Computed values

We ran r2SCAN+rVV10 on monoclinic LaCu<sub>2</sub>In<sub>2</sub> in C2/m, #12 and found that its bulk modulus is 78 GPa.

We ran DFT-PBEsol on Be2CuGaSe4 in I-42m and found that its bulk modulus is 76 GPa.

We ran DFT-PBEsol on SrYGa4 in F-43m and found that its bulk modulus is 65 GPa.

When rhombohedral MnIn<sub>3</sub>O<sub>6</sub> in R-3, #148 is calculated with r2SCAN+U, the bulk modulus is 166 GPa.

We ran DFT-r2SCAN on Sc2Zn2Sn in P4/mbm and found that its bulk modulus is 84 GPa.

When triclinic MoO(SO<sub>4</sub>) in P-1, #2 is calculated with r2SCAN+U, the bulk modulus is 66 GPa.

We ran SG4 on CaLa2ZrO6 in R-3 and found that its bulk modulus is 99 GPa.

We ran r2SCAN+rVV10 on rhombohedral TiNb<sub>3</sub>Te<sub>3</sub>I<sub>5</sub> in R3m, #160 and found that its bulk modulus is 44 GPa.

In experiments on HoPO4 (I41/amd), the bulk modulus is 152 GPa (zircon, single crystal, 300 K, high-pressure single-crystal XRD). When HoPO4 in I41/amd is calculated with BEEF-vdW, the bulk modulus is 135 GPa.

When tetragonal GdCoSi in P4/nmm, #129 is calculated with DFT-r2SCAN, the bulk modulus is 92 GPa.

When Pd3Se8 in P21 is calculated with DFT-r2SCAN, the bulk modulus is 23 GPa.

We ran r2SCAN+U on A-site-ordered perovskite LaCu<sub>3</sub>Cr<sub>4</sub>O<sub>12</sub> and found that its bulk modulus is 223 GPa.

When rhombohedral RhScAl<sub>2</sub>S<sub>6</sub> in R-3, #148 is calculated with PET-OMat-S (machine-learned potential), the bulk modulus is 78 GPa.

We ran DFT-r2SCAN on rhombohedral Sc<sub>2</sub>AsO in R-3m, #166 and found that its bulk modulus is 122 GPa.

We ran DFT-r2SCAN on Nb2V4Mo3 in C2/m and found that its bulk modulus is 196 GPa.

When MgV4S8 in P-1 is calculated with DFT-r2SCAN, the bulk modulus is 59 GPa.